Calculated properties

* Nb4WMn5 [P4/mmm]: r²SCAN V/N 14.0 A^3/atom
* orthorhombic KSrI3 [No. 63]: r²SCAN V/N 44.2 A^3/atom
* rhombohedral ordered SbP0.5As1.5Al [No. 160]: SevenNet-0 (machine-learned potential) V/N 27.8 A^3/atom
* hexagonal Al5C3N [No. 186], -2% biaxial strain in the (0001) plane: LDA V/N 10.7 A^3/atom; vs expt.: unstrained Al5C3N (P63mc): volume = 11.22 Å³/atom (diffraction)
* TaNbSi3C5 [P3m1], at 1.5 GPa: LDA V/N 11.5 A^3/atom
* monoclinic K3CeY2Se6 [No. 12]: r2SCAN+rVV10 V/N 29.4 A^3/atom
* monoclinic W2Ru4IrPt [No. 5], C2 order: GGA-PBEsol V/N 14.1 A^3/atom
* cubic MgGa3 [No. 221]: r²SCAN V/N 17.8 A^3/atom
* tetragonal SrYRu2Si2 [No. 99]: GGA-PBEsol V/N 20.7 A^3/atom
* hexagonal KPd5 [No. 191]: r²SCAN V/N 18.6 A^3/atom
* orthorhombic Sc3Co2In3 [No. 71]: r²SCAN V/N 19.0 A^3/atom
* WCo5 [Cmmm]: GGA-PBEsol V/N 10.9 A^3/atom
* tetragonal Au4Si [No. 121]: r²SCAN V/N 18.0 A^3/atom
* tetragonal Rh2AgZn9 [No. 123]: r²SCAN V/N 13.9 A^3/atom
* BaAgInF6 [P312]: r²SCAN V/N 18.5 A^3/atom
* triclinic MoSe4I [No. 2]: r2SCAN+rVV10 V/N 27.6 A^3/atom